Calculated properties

r2SCAN meta-GGA run on Ti6C3N2 (C2/m) finished: linear strain along a (%) per 1% increase in volume = 0.34, axial strain εb (%) at a volume strain of 1% = 0.33, percentage lattice strain Δc/c at 1% volume dilatation = 0.33
r2SCAN meta-GGA run on Pd6Pt2Al (P42/mnm) finished: E_form = -0.32 eV per atom
r2SCAN meta-GGA run on MgHf2Pt2 (P4/mbm) finished: average Mg Bader charge = 1.44 e, average Hf Bader charge = 1.68 e, average Pt Bader charge = -2.40 e
HSE12s run on InScZn (F4̄3m) finished: lowest q = 0 optical phonon frequency ν_opt (minus sign if imaginary) = 167.0 cm⁻¹
r2SCAN meta-GGA run on CuF₄Na (P2₁/c) finished: c-axis hole effective mass = 2.3 m_e, effective hole mass parallel to b = 5.2 m_e, mh* (⊥ bc plane) = 12 m_e
PET-OMat-S (machine-learned potential) run on AgCuZn2 (I-4m2) finished: lowest q = 0 optical phonon frequency ν_opt (minus sign if imaginary) = 97.35 cm⁻¹
r2SCAN meta-GGA run on Fe₂Ir₅ (Immm) (remark: not the ground state) finished: DOS within ~0.2 eV of EF = 0.886 states/eV per atom, spin polarisation near the Fermi level = 3.37 %, largest local magnetic moment (spin contribution) = 2.953 Bohr magnetons
r2SCAN meta-GGA run on PtAu7Zn4 (P-1) finished: shortest Au–Zn bond length = 2.58 Å, shortest Pt–Zn bond length = 2.59 Å
r2SCAN meta-GGA run on CoNi₃ (I4/mmm) finished: reflectance (λ = 450 nm) = 68 %, reflectance (λ = 550 nm) = 66 %, reflectance (λ = 633 nm) = 67 %, reflectance (λ = 650 nm) = 67 %
r2SCAN meta-GGA run on O₆PbTc₂ (R3̄m) finished: shortest Tc–O bond length = 1.88 Å, shortest Pb–O bond length = 2.31 Å
v2-sregTM run on Cl₃CsPd (C2/m) (remark: doubtful) finished: me* = 4.81 m_e
HSE06 hybrid DFT run on PbVF6 (P-1) finished: calculated electronic band gap = 2.96 eV
r2SCAN meta-GGA run on Y2PtCu3Ge4 (P-4m2) finished: average QTAIM atomic volume of Y = 15.7 Å³, average QTAIM atomic volume of Pt = 22.5 Å³, average QTAIM atomic volume of Cu = 14.6 Å³, average QTAIM atomic volume of Ge = 18.5 Å³
GGA-PBEsol run on MgCdSc8Zr2 (I4/mmm), +0.8% biaxial strain in the (110) plane finished: V/N = 22.9 A^3/atom
HSE06 hybrid DFT run on Cl₄Cs₂NpO₂ (C2/m) finished: calculated electronic band gap = 3.43 eV
r²SCAN with HSE06 band edges run on Ni₂Si on GaP(001) (remark: this method failed a lab check: a barrier's change between two contacts on one III–V crystal; this method failed a lab check: a barrier's change between two nitrides or other such compounds on Si or Ge) finished: φBn = 1.27 eV, φBp = 0.967 eV
r2SCAN meta-GGA run on GeO₄Zr (I4₁/amd) finished: density = 5.339 g cm⁻³, mean NN distance = 1.810 Å, a = 6.716 Å, cell parameter along the c axis = 6.286 Å, average nearest-neighbor distance around Ge (CN = 4) = 1.747 Å [expt.: a = 6.694, c = 6.265 Å (powder, X-ray diffraction)]
DFT-LDA run on Mo₂Se₈Zr (P3̄m1) finished: V/N = 26.0 A^3/atom
r²SCAN+U run on O₈TlV₄ (Cm) finished: net magnetic moment μ = 0.38 μ_B/atom
r²SCAN+rVV10 run on Ag₂CsP₂Rb₃ (Pm) finished: electron effective mass for density of states calculations = 0.45 m_e, Nc at 300 K = 7.6e+18 per cm³, energy separation to the next conduction band = 0.43 eV, effective hole mass = 2.8 m_e, mh* (DOS) = 2.5 m_e, valence band effective density of states Nv at 300 K = 9.9e+19 per cm³
DFT-LDA run on PdSiV (Pnma) finished: net magnetic moment μ = 0.09 μ_B/atom
r²SCAN+rVV10 run on C₁₆H₁₆ (P4̄n2) finished: calculated smallest direct band-gap energy Eg,dir = 3.48 eV
rev-vdW-DF2 run on PtSe₆SnZr (P312) finished: orientationally averaged effective hole mass (harmonic average) = 0.364 m_e
r2SCAN meta-GGA run on Pd₂RhTi₃ (Pmmm) finished: fractional change in magnetic moment per fractional change in volume = 2.48, hydrostatic bulk modulus = 173 GPa
r²SCAN + spin-orbit coupling run on Cd₂GeP₄Si (I4̄) finished: undoped electrical conductivity over relaxation time along the a axis at 900 K = 0.00040 ×10¹⁸ per Ω m s, σc/τ (undoped, 900 K) = 0.00044 ×10¹⁸ per Ω m s
GGA-PBEsol run on Cu₃K₃S₇Th₂ (Cmcm) finished: calculated electronic band gap = 1.27 eV [expt.: optical gap = 2.49 eV (at an unstated temperature, by optical spectroscopy)]
r2SCAN meta-GGA run on CSbSc₂ (P6₃/mmc) finished: Sc 3d projected DOS at the Fermi level (states/eV per Sc atom) = 0.36, C 2p projected DOS at the Fermi level (states/eV per C atom) = 0.014, Sb 5s projected DOS at the Fermi level (states/eV per Sb atom) = 0.011, Sb 5p projected DOS at the Fermi level (states/eV per Sb atom) = 0.26
HSE06 hybrid DFT run on ordered Mg₀.₇₅Zn₀.₂₅O (P4/mmm), F-on-O substitution (F(O)), Wyckoff position 2g (0, 0, 0.25) finished: (+1/0) charge transition level above the VBM = 4.49 eV, (+1/0) charge transition level below the CBM = 0.03 eV
r2SCAN meta-GGA run on Al₂NiRh (P4/mmm) finished: σ_abs/V for a small spherical nanoparticle in water at λ = 400–700 nm = 22 μm²/μm³, σ_abs/V for a small spherical nanoparticle in water at λ = 700–1350 nm = 6.6 μm²/μm³
LAK run on CuPtScSn (F4̄3m) finished: DOS within ~0.2 eV of EF = 0.303 states/eV per atom, average electron speed at the Fermi level = 5.214 10⁵ m/s
revTPSS run on KLiPdCl6 (P312), neutral Ar interstitial, 27-atom cell finished: calculated widest DOS gap near the Fermi level EF = 1.589 eV, calculated energy of the lowest unoccupied state relative to the highest occupied state = 1.589 eV
r²SCAN+rVV10 run on AgEuRaS₃ (C2/m) finished: magnetic moment on the silver atom = -0.10 Bohr magnetons, magnetic moment on the europium atom = 6.41 Bohr magnetons